DFT results

La5Ag2Bi (I4/mcm)
functional: r²SCAN
theoretical bandgap energy: 0.00 eV

YNiGa$_2$ (001) (Cmcm, #63), top layer Ga, then YNi
functional: r²SCAN
shift of the outer Ga atoms toward the vacuum, relative to the slab midplane: -0.15 angstrom

SnPbTi2O6 (I4mm)
functional: LDA+U
remark: doubtful
electron band mass: 1.08 m_0

BPS4 (I222), S vacancy
functional: HSE
remark: further charges may be stable
trap level E$_t$ − E$_v$ (+/0): 0.13 eV
trap depth E$_c$ − E$_t$ (+/0): 2.95 eV

C$_{10}$H$_{10}$CdCl$_4$N$_2$ (C2/c, #15)
functional: r2SCAN+rVV10
number of electrons in occupied 2p states per N atom: 3.3
occupied N 2p band centre relative to the VBM: -6.98 eV
number of electrons in occupied 1s states per H atom: 0.6
occupied H 1s band centre relative to the VBM: -6.37 eV
number of electrons in occupied 4d states per Cd atom: 10
occupied Cd 4d band centre relative to the VBM: -6.15 eV

Sc$_8$Ru$_2$Sn (Imm2, #44)
functional: r²SCAN
real part of the dielectric constant at a wavelength of 633 nm: 6.0
imaginary part of the relative permittivity at 633 nm: 19

La$_2$Zn$_7$Ga (P$\bar{4}$m2, #115)
functional: r²SCAN
real part of the dielectric constant at a wavelength of 633 nm: -4.1
imaginary part of the relative permittivity at 633 nm: 18

Co$_3$FeSe$_4$ (Cm, #8)
functional: r²SCAN
remark: has imaginary modes; may be too low, without LO-TO splitting
phonon cut-off frequency ν$_{max}$: 279 cm⁻¹

cubic antiperovskite Li$_3$SH
functional: HSE
theoretical bandgap energy: 5.33 eV

Sr$_3$Ag$_4$Ge$_2$ (C2/m, #12)
functional: r²SCAN
bulk modulus: 47 GPa

AlMoO$_4$ (Cmmm, #65)
functional: HSE
theoretical minimum direct band gap: 1.98 eV

LiBiTi$_2$O$_6$ (R3, #146)
functional: r2SCAN + spin-orbit coupling
SOC-induced valence-band spin splitting: 6 meV
conduction-electron spin splitting: 79 meV
conduction-band spin-splitting coefficient α: 0.42 eV Å

MgLaRhSi2 (I-4m2)
functional: HSE
E$_f$: -0.84 eV/atom

LaPt$_3$Al$_2$ (Cmcm, #63)
functional: r²SCAN
ε″ (interband, 3 eV): 14
ε″ (interband, 5 eV): 6.9

kotulskite (PdTe) (P63/mmc)
functional: HISS
theoretical bandgap energy: 0.00 eV
lab value: band gap = 0 eV (NiAs type, a metal, no gap)

Cs$_4$K$_2$SbP (P$\bar{6}$m2, #187)
functional: SCAN
V/N: 46.3 Å³ per atom

anatase TiO2 (I41/amd), temperature: 300
functional: r²SCAN
lattice thermal conductivity along the c axis at room temperature (BTE, r2SCAN): 5.79 W/(m·K)
lab value: TiO2 (I41/amd): thermal conductivity = 4.3 W/(m K) (film, 345 nm, along c, 295 K, time-domain thermoreflectance)

Ba$_3$MnSb$_2$O$_6$ (P$\bar{3}$m1, #164), external pressure of 9 GPa
functional: GGA-PBEsol
magnetization M: 0.35 μ_B/atom

Cu(SCN)$_2$ (P$\bar{1}$, #2)
functional: r2SCAN+rVV10
maximum magnetic moment on an individual atom: 0.48 Bohr magnetons
saturation magnetization: 0.00 T
E(lowest non-FM order) − E(FM): -19 meV per magnetic atom
lab value: ordered moment = 0.3 μB (for Cu, at 1.4 K, by neutron diffraction, on a powder)

Pm-3m YB6(111) on Fd-3m ZnGa2O4(111)
functional: r2SCAN+rVV10
remark: this method failed a lab check: work of separation
separation work: 2.04 J/m2

BiInO$_2$ (P6$_3$/mmc, #194)
functional: HSE
E$_f$: -1.17 eV/atom

Cr (110) coating on rutile-structured TiO$_2$ (100)
functional: r2SCAN+rVV10
remark: this method failed a lab check: a work of adhesion's change between two substrates
θ$_c$: 114 deg

SrPt3Ga4 (P4/mmm)
functional: GGA-PBEsol
elastic stiffness constant C$_{33}$: 149.2 GPa
elastic stiffness constant C$_{44}$: 31.16 GPa
Poisson's ratio from the Hill-averaged bulk and shear moduli: 0.401
longitudinal acoustic velocity (polycrystalline average): 3.698 km s⁻¹
polycrystalline transverse sound velocity: 1.502 km s⁻¹
Debye temperature Θ$_D$ from the average sound velocity: 190.5 K

RbSm$_2$Ag$_3$Se$_5$ (Cmcm, #63)
functional: r2SCAN+rVV10
remark: 4f levels left out
distance to the convex hull: 0.0 meV atom⁻¹
volumetric mass density: 6.42 g/cc